Calculated properties

DFT-r2SCAN run on rhodium (Rh) (Cmcm) finished: plasma frequency = 5.26 eV, rms Fermi velocity = 3.24 ×10⁵ m/s, resistivity times mean free path = 6.42 ×10⁻¹⁶ Ω m², lowest plasma frequency = 4.14 eV, highest plasma frequency = 6.64 eV, resistivity times mean free path along best axis = 4.66 ×10⁻¹⁶ Ω m² [expt.: Rh (Fm-3m): plasma energy 4.16 eV (from infrared Drude fit, optical), product of resistivity and mean free path 4.5 10⁻¹⁶ Ω m² (film, by Fuchs' model, Fuchs-Sondheimer fit of resistivity against thickness)]
DFT-r2SCAN run on Rh5CuAl6 (Immm) finished: plasma frequency = 4.39 eV, rms Fermi velocity = 5.92 ×10⁵ m/s, resistivity times mean free path = 16.7 ×10⁻¹⁶ Ω m², lowest plasma frequency = 3.47 eV, highest plasma frequency = 5.17 eV, resistivity times mean free path along best axis = 11.1 ×10⁻¹⁶ Ω m²
DFT-r2SCAN run on Sr2Ag3ZnIn4 (P-4m2) finished: plasma frequency = 5.25 eV, rms Fermi velocity = 7.79 ×10⁵ m/s, resistivity times mean free path = 14.4 ×10⁻¹⁶ Ω m², lowest plasma frequency = 3.94 eV, highest plasma frequency = 5.79 eV, resistivity times mean free path along best axis = 11.7 ×10⁻¹⁶ Ω m²
DFT-r2SCAN run on Sr2Mg4AgAu3 (P-4m2) finished: plasma frequency = 4.89 eV, rms Fermi velocity = 6.82 ×10⁵ m/s, resistivity times mean free path = 15.1 ×10⁻¹⁶ Ω m², lowest plasma frequency = 4.02 eV, highest plasma frequency = 5.27 eV, resistivity times mean free path along best axis = 12.7 ×10⁻¹⁶ Ω m²
DFT-r2SCAN run on Sc13Mg3 (Amm2) finished: plasma frequency = 1.56 eV, rms Fermi velocity = 1.50 ×10⁵ m/s, resistivity times mean free path = 33.5 ×10⁻¹⁶ Ω m², lowest plasma frequency = 1.20 eV, highest plasma frequency = 2.02 eV, resistivity times mean free path along best axis = 20.2 ×10⁻¹⁶ Ω m²
DFT-r2SCAN run on Pt6CuZn5 (Immm) finished: plasma frequency = 6.45 eV, rms Fermi velocity = 9.66 ×10⁵ m/s, resistivity times mean free path = 12.0 ×10⁻¹⁶ Ω m², lowest plasma frequency = 5.80 eV, highest plasma frequency = 7.54 eV, resistivity times mean free path along best axis = 9.24 ×10⁻¹⁶ Ω m²
DFT-r2SCAN run on Zr3NiRh2Al3 (P-62m) finished: plasma frequency = 3.32 eV, rms Fermi velocity = 3.73 ×10⁵ m/s, resistivity times mean free path = 18.9 ×10⁻¹⁶ Ω m², lowest plasma frequency = 1.85 eV, highest plasma frequency = 5.13 eV, resistivity times mean free path along best axis = 8.28 ×10⁻¹⁶ Ω m²
DFT-r2SCAN run on Ni5InGa2 (I4/mmm) finished: plasma frequency = 4.97 eV, rms Fermi velocity = 4.60 ×10⁵ m/s, resistivity times mean free path = 9.84 ×10⁻¹⁶ Ω m², lowest plasma frequency = 4.56 eV, highest plasma frequency = 5.71 eV, resistivity times mean free path along best axis = 8.06 ×10⁻¹⁶ Ω m²
DFT-r2SCAN run on ErMn4Al8 (I4/mmm) finished: plasma frequency = 2.61 eV, rms Fermi velocity = 3.72 ×10⁵ m/s, resistivity times mean free path = 28.3 ×10⁻¹⁶ Ω m², lowest plasma frequency = 2.31 eV, highest plasma frequency = 3.13 eV, resistivity times mean free path along best axis = 19.4 ×10⁻¹⁶ Ω m²
DFT-r2SCAN run on CaAgAu2Ga2 (P-3m1) finished: plasma frequency = 6.30 eV, rms Fermi velocity = 9.98 ×10⁵ m/s, resistivity times mean free path = 12.8 ×10⁻¹⁶ Ω m², lowest plasma frequency = 4.99 eV, highest plasma frequency = 6.85 eV, resistivity times mean free path along best axis = 11.4 ×10⁻¹⁶ Ω m²
DFT-r2SCAN run on MgZn4 (Cmcm) finished: plasma frequency = 7.12 eV, rms Fermi velocity = 11.7 ×10⁵ m/s, resistivity times mean free path = 11.9 ×10⁻¹⁶ Ω m², lowest plasma frequency = 5.69 eV, highest plasma frequency = 7.85 eV, resistivity times mean free path along best axis = 10.2 ×10⁻¹⁶ Ω m²
DFT-r2SCAN run on HfRh3Ge2 (P63/mmc) finished: plasma frequency = 3.92 eV, rms Fermi velocity = 5.93 ×10⁵ m/s, resistivity times mean free path = 19.8 ×10⁻¹⁶ Ω m², lowest plasma frequency = 2.28 eV, highest plasma frequency = 4.53 eV, resistivity times mean free path along best axis = 15.2 ×10⁻¹⁶ Ω m²
DFT-r2SCAN run on MgHf6Rh5 (Immm) finished: plasma frequency = 3.01 eV, rms Fermi velocity = 3.27 ×10⁵ m/s, resistivity times mean free path = 19.0 ×10⁻¹⁶ Ω m², lowest plasma frequency = 2.39 eV, highest plasma frequency = 3.34 eV, resistivity times mean free path along best axis = 16.1 ×10⁻¹⁶ Ω m²
DFT-r2SCAN run on TaCo (P6_3/mmc) finished: plasma frequency = 2.85 eV, rms Fermi velocity = 2.32 ×10⁵ m/s, resistivity times mean free path = 15.8 ×10⁻¹⁶ Ω m², lowest plasma frequency = 2.52 eV, highest plasma frequency = 3.42 eV, resistivity times mean free path along best axis = 11.3 ×10⁻¹⁶ Ω m²
DFT-r2SCAN run on Y3S4 (I4/mmm) finished: plasma frequency = 3.69 eV, rms Fermi velocity = 7.28 ×10⁵ m/s, resistivity times mean free path = 26.8 ×10⁻¹⁶ Ω m², lowest plasma frequency = 3.01 eV, highest plasma frequency = 3.98 eV, resistivity times mean free path along best axis = 24.0 ×10⁻¹⁶ Ω m²
DFT-r2SCAN run on La2CoCu (P21/m) finished: plasma frequency = 2.61 eV, rms Fermi velocity = 3.05 ×10⁵ m/s, resistivity times mean free path = 23.9 ×10⁻¹⁶ Ω m², lowest plasma frequency = 2.27 eV, highest plasma frequency = 2.88 eV, resistivity times mean free path along best axis = 19.4 ×10⁻¹⁶ Ω m²
DFT-r2SCAN run on Y6Ir5Ag (Immm) finished: plasma frequency = 4.17 eV, rms Fermi velocity = 5.73 ×10⁵ m/s, resistivity times mean free path = 17.1 ×10⁻¹⁶ Ω m², lowest plasma frequency = 3.37 eV, highest plasma frequency = 4.65 eV, resistivity times mean free path along best axis = 14.2 ×10⁻¹⁶ Ω m²
DFT-r2SCAN run on RhAgSn4 (I4/mcm) finished: plasma frequency = 3.29 eV, rms Fermi velocity = 5.38 ×10⁵ m/s, resistivity times mean free path = 26.4 ×10⁻¹⁶ Ω m², lowest plasma frequency = 2.75 eV, highest plasma frequency = 4.18 eV, resistivity times mean free path along best axis = 17.9 ×10⁻¹⁶ Ω m²
DFT-r2SCAN run on Nb3Ru4Ga (R-3m) finished: plasma frequency = 2.41 eV, rms Fermi velocity = 2.13 ×10⁵ m/s, resistivity times mean free path = 20.8 ×10⁻¹⁶ Ω m², lowest plasma frequency = 1.81 eV, highest plasma frequency = 2.66 eV, resistivity times mean free path along best axis = 18.0 ×10⁻¹⁶ Ω m²
DFT-r2SCAN run on Cr2Os3Ir3 (Pm) finished: plasma frequency = 3.70 eV, rms Fermi velocity = 3.52 ×10⁵ m/s, resistivity times mean free path = 14.3 ×10⁻¹⁶ Ω m², lowest plasma frequency = 3.47 eV, highest plasma frequency = 3.97 eV, resistivity times mean free path along best axis = 12.3 ×10⁻¹⁶ Ω m²
DFT-r2SCAN run on Mn5Ir (C2/m) finished: plasma frequency = 3.57 eV, rms Fermi velocity = 3.41 ×10⁵ m/s, resistivity times mean free path = 13.7 ×10⁻¹⁶ Ω m², lowest plasma frequency = 2.51 eV, highest plasma frequency = 4.69 eV, resistivity times mean free path along best axis = 8.24 ×10⁻¹⁶ Ω m²
DFT-r2SCAN run on ErRhGa (Pnma) finished: plasma frequency = 3.87 eV, rms Fermi velocity = 4.39 ×10⁵ m/s, resistivity times mean free path = 15.5 ×10⁻¹⁶ Ω m², lowest plasma frequency = 2.15 eV, highest plasma frequency = 5.08 eV, resistivity times mean free path along best axis = 9.42 ×10⁻¹⁶ Ω m²
DFT-r2SCAN run on V3ZnC (Cmcm) finished: plasma frequency = 2.30 eV, rms Fermi velocity = 1.92 ×10⁵ m/s, resistivity times mean free path = 19.3 ×10⁻¹⁶ Ω m², lowest plasma frequency = 1.51 eV, highest plasma frequency = 3.13 eV, resistivity times mean free path along best axis = 11.2 ×10⁻¹⁶ Ω m²
DFT-r2SCAN run on ZrRuAl (Cmcm) finished: plasma frequency = 4.73 eV, rms Fermi velocity = 5.27 ×10⁵ m/s, resistivity times mean free path = 12.5 ×10⁻¹⁶ Ω m², lowest plasma frequency = 3.82 eV, highest plasma frequency = 5.78 eV, resistivity times mean free path along best axis = 9.48 ×10⁻¹⁶ Ω m²
DFT-r2SCAN run on ZrIrSn (P-62m) finished: plasma frequency = 2.82 eV, rms Fermi velocity = 6.41 ×10⁵ m/s, resistivity times mean free path = 39.9 ×10⁻¹⁶ Ω m², lowest plasma frequency = 0.81 eV, highest plasma frequency = 4.75 eV, resistivity times mean free path along best axis = 14.3 ×10⁻¹⁶ Ω m²
r2SCAN+rVV10 run on sulphotsumoite (Bi3Te2S) finished: plasma frequency = 0.31 eV, rms Fermi velocity = 2.74 ×10⁵ m/s, lowest plasma frequency = 0.08 eV, highest plasma frequency = 0.37 eV
DFT-r2SCAN run on Zr4InN2 (Cmcm) finished: plasma frequency = 3.20 eV, rms Fermi velocity = 4.26 ×10⁵ m/s, resistivity times mean free path = 21.8 ×10⁻¹⁶ Ω m², lowest plasma frequency = 2.28 eV, highest plasma frequency = 4.34 eV, resistivity times mean free path along best axis = 12.3 ×10⁻¹⁶ Ω m²
r2SCAN+rVV10 run on Y5GeTe5 (C2/m) finished: plasma frequency = 2.61 eV, rms Fermi velocity = 5.96 ×10⁵ m/s, resistivity times mean free path = 43.7 ×10⁻¹⁶ Ω m², lowest plasma frequency = 2.41 eV, highest plasma frequency = 2.95 eV, resistivity times mean free path along best axis = 35.4 ×10⁻¹⁶ Ω m²
DFT-r2SCAN run on TiCoNiSn (F-43m) finished: plasma frequency = 1.66 eV, rms Fermi velocity = 1.77 ×10⁵ m/s, resistivity times mean free path = 36.9 ×10⁻¹⁶ Ω m²
DFT-r2SCAN run on Sc6Sn2B (Fm-3m) finished: plasma frequency = 2.64 eV, rms Fermi velocity = 3.09 ×10⁵ m/s, resistivity times mean free path = 22.8 ×10⁻¹⁶ Ω m², spin polarisation of current = 39 %
r2SCAN+rVV10 run on C6HN2OS4 (Fdd2) finished: plasma frequency = 0.64 eV, rms Fermi velocity = 0.82 ×10⁵ m/s, resistivity times mean free path = 104 ×10⁻¹⁶ Ω m², lowest plasma frequency = 0.32 eV, highest plasma frequency = 0.90 eV, resistivity times mean free path along best axis = 56.0 ×10⁻¹⁶ Ω m²
DFT-r2SCAN run on Sr4CuIn3 (Pmm2) finished: plasma frequency = 2.96 eV, rms Fermi velocity = 4.50 ×10⁵ m/s, resistivity times mean free path = 27.9 ×10⁻¹⁶ Ω m², lowest plasma frequency = 1.16 eV, highest plasma frequency = 4.29 eV, resistivity times mean free path along best axis = 14.5 ×10⁻¹⁶ Ω m²